Na2Sb(SO4)F3 (Cmce) by r2SCAN → elastic constant (C44) 25.1 GPa, elastic constant (C55) 8.3 GPa, elastic constant (C66) 16.9 GPa
SiAs4Te7 (P-3m1), holes by r2SCAN + SOC (remark: The undoped crystal's own electrons and holes change the coefficient by 10 μV/K or more up to 10¹⁹ per cm³ at 300 K, up to 10²⁰ at 600 K and up to 10²⁰ at 900 K, and the second set's often at heavier doping and lower temperature too. Those values, of which some even have their sign reversed, hang on the gap, and on giving electrons and holes the same relaxation time. r2SCAN usually makes a gap too narrow. HSE06 gives these bands a gap of 0.17 eV) → Seebeck coefficient at 600 K (doping 1e+20 per cm³) 145 μV/K, Seebeck coefficient at 600 K (doping 1e+21 per cm³) 30 μV/K
SrNiPdZn (R3m) by r2SCAN → mean Bader charge (Sr) 1.36 e, mean Bader charge (Ni) -0.44 e, mean Bader charge (Pd) -0.92 e, mean Bader charge (Zn) 0.00 e
RuIn3 (P42/mnm), -1.2% biaxial strain in the (110) plane by PBEsol → lowest optical phonon at the zone centre (negative if imaginary) 49.64 cm⁻¹, mean lattice thermal conductivity at 300 K 4.154 W/(m K), lattice thermal conductivity across the c axis at 300 K 4.441 W/(m K), lattice thermal conductivity along the c axis at 300 K 3.580 W/(m K), mean lattice thermal conductivity at 300 K with a single isotope of each element 4.171 W/(m K) [experiment: unstrained RuIn3 (P42/mnm): thermal conductivity = 2 W/(m K) (polycrystal, 290 K, steady state); unstrained RuIn3 (P42/mnm): thermal conductivity = 5.5 W/(m K) (300 K, less the electrons' part, lattice part)]
Rb6PdGe4Cl24 (C2/m) by HSE06 → calculated band gap 2.91 eV
GdTa3O9 (C2/m), neutral O vacancy (V(O)), 8j site at (0.09, 0.21, 0.57), O-rich conditions by r2SCAN → unrelaxed formation energy 5.76 eV, change of net moment 0.0 μB
SrLaPdAu (Amm2) by r2SCAN → nearest neighbours (Pd–Au) 2.98 Å, nearest neighbours (La–Pd) 3.14 Å, nearest neighbours (Sr–Pd) 3.15 Å
HfMnCo2B2 (P6/mmm) by r2SCAN → energy of formation -0.43 eV per atom
GaGeTe (R-3m) by r2SCAN+rVV10 → elastic constant (C11) 98.4 GPa, elastic constant (C12) 25.3 GPa, elastic constant (C13) 10.6 GPa, elastic constant (C33) 40.4 GPa, elastic constant (C44) 13.5 GPa, elastic constant (C14) -1.4 GPa
CsNb2Ge2As2 (I4/mmm) by r2SCAN+rVV10 → mean surface energy of the equilibrium shape 0.65 J/m², share of the equilibrium shape on its main form of face 50 %, flatness of the equilibrium shape 2.28, elongation of the equilibrium shape 1, sphericity of the equilibrium shape 0.81, formation energy of a 5 nm particle -0.374 eV per atom
VGe2 (I4/mmm) by r2SCAN → interband ε2 (0.5 eV) 25, interband ε2 (0.75 eV) 26, interband ε2 (1 eV) 23, interband ε2 (1.25 eV) 18, interband ε2 (1.5 eV) 33, interband ε2 (2 eV) 22
YPtGe (Pnma) by r2SCAN → energy given off on taking up N2 2.56 eV per molecule, mass that the first step takes up as N2 2.0 %
strontium dialuminate (C2/c), Ti-for-Al substitution (Ti(Al)), Wyckoff site 8f, x = 0.17, y = 0.09, z = 0.79 by r2SCAN with HSE06 band edges → unpaired electrons (charge +1) 0.00, unpaired electrons (charge 0) 1
Sr6HfO8 (Fm-3m), free carriers (electrons) by r2SCAN + SOC → highest power factor over relaxation time (with a coefficient of at least 100 microvolt per K, 300 K) 2.9 ×10¹⁰ W/(m K² s), highest power factor over relaxation time (with a coefficient of at least 100 microvolt per K, 600 K) 24 ×10¹⁰ W/(m K² s)
PdCd (Pm-3m) by MS2 → density of states within about 0.2 eV of the Fermi level 0.398 states/eV per atom
lead chloride (P2_1/m) by HSE06+BSE → binding energy of the lowest direct exciton 0.585 eV, refractive index at 589 nm with excitons 2.378 [experiment: PbCl2 (cotunnite, Pnma): refractive index = 2.217 (at 589 nm, natural mineral)]
NbAu2(11-20) deposited on MgO2H2(0001), lattice match 2 by r2SCAN+rVV10 (remark: this method failed a lab check: work of separation) → work of separation 0.788 J/m²
CsRb2CdH5 (I4/mcm), Rb antisite on the Cd site (Rb(Cd)) by r2SCAN with HSE06 band edges → transition level above valence band (+3/+1) 1.15 eV, transition level below conduction band (+3/+1) 2.63 eV
LiY2O3H (Immm) by MACE-MPA-0 (machine-learned potential) → volume 10.7 Å³ per atom
La4Si2O7S3 (I4_1/amd), S antisite on the Si site (S(Si)), growth conditions giving the lowest defect formation energy by r2SCAN with HSE06 band edges (remark: further charges may be stable) → formation energy with Fermi level at valence band top (charge +2) -0.23 eV, formation energy with Fermi level at valence band top (charge 0) 2.70 eV
NdSeF (P4/nmm), holes by HSE06 → Seebeck coefficient at 600 K (doping 1e+18 per cm³) 628 μV/K, Seebeck coefficient at 600 K (doping 1e+19 per cm³) 430 μV/K, Seebeck coefficient at 600 K (doping 1e+20 per cm³) 234 μV/K, Seebeck coefficient at 600 K (doping 1e+21 per cm³) 66 μV/K
R-3m BaGeF6(10-10) on Pbca HfO2(010) by r2SCAN+rVV10 with HSE06 band edges → valence offset (film less substrate) -2.57 eV, conduction offset (film less substrate) -0.0288 eV
InRuO4 (P21/c) by r2SCAN → electron density of states mass 5.4 m_e, effective density of conduction states at 300 K 3.2e+20 per cm³, distance to the next conduction band of its spin 0.00 eV, hole mass 4.0 m_e, hole density of states mass 10 m_e, effective density of valence states at 300 K 8.2e+20 per cm³
Zr3Pd4Sb4 (I-42m), neutral Zr antisite on the Sb site (Zr(Sb)) (site 1 of 2), 33-atom supercell, elemental reference states by PBEsol → defect formation energy 3.65 eV
ecandrewsite (zinc metatitanate), Ti antisite on the Zn site (Ti(Zn)) by r2SCAN with HSE06 band edges (remark: further charges may be stable) → zero phonon line (hole capture at charge +1) 3.56 eV, relaxation energy (hole capture at charge +1) 0.62 eV, mean phonon energy (hole capture at charge +1) 78 meV, emission peak if radiative (hole capture at charge +1) 2.94 eV
WSSe/PtSTe vdW heterojunction by r2SCAN+rVV10 with HSE06 band edges (remark: this method failed a lab check: barrier for holes) → hole barrier from the lower sheet into the upper 0.256 eV
CuCrZrS4 (Imma) by r2SCAN → elastic constant (C11) 160 GPa, elastic constant (C12) 53.0 GPa, elastic constant (C13) 63.4 GPa, elastic constant (C22) 149 GPa, elastic constant (C23) 70.3 GPa, elastic constant (C33) 127 GPa
silver bismuth selenide (Fdd2) by r2SCAN shifted to the HSE06 gap + SOC → refractive index at long wavelengths 5.53, electronic permittivity 30.6, refractive index at 589 nm 4.42, birefringence at long wavelengths 1.204, birefringence at 589 nm 0.236, onset of direct absorption at 1 per μm 0.43 eV
alpha-lithium orthoborate, interstitial O (O(i)), growth conditions giving the lowest defect formation energy by r2SCAN with HSE06 band edges (remark: further charges may be stable) → formation energy with Fermi level in mid gap 1.71 eV
Ti2Fe3Al (P6_3/mmc) by r2SCAN → mean Bader basin volume (Ti) 11.1 Å³, mean Bader basin volume (Fe) 16.7 Å³, mean Bader basin volume (Al) 9.1 Å³
NiAg2CuSn4 (C2/m) by PBEsol → density of states within about 0.2 eV of the Fermi level 0.353 states/eV per atom, shear modulus (Hill average) 35.26 GPa, Young's modulus (Hill average) 93.34 GPa, Poisson's ratio (Hill average) 0.324, longitudinal speed of sound in a polycrystal 3.984 km/s, transverse speed of sound in a polycrystal 2.034 km/s
YCoSn3 (I4mm) by r2SCAN → wavelength (dip in reflectance) 460 nm, reflectance (dip in reflectance) 50 %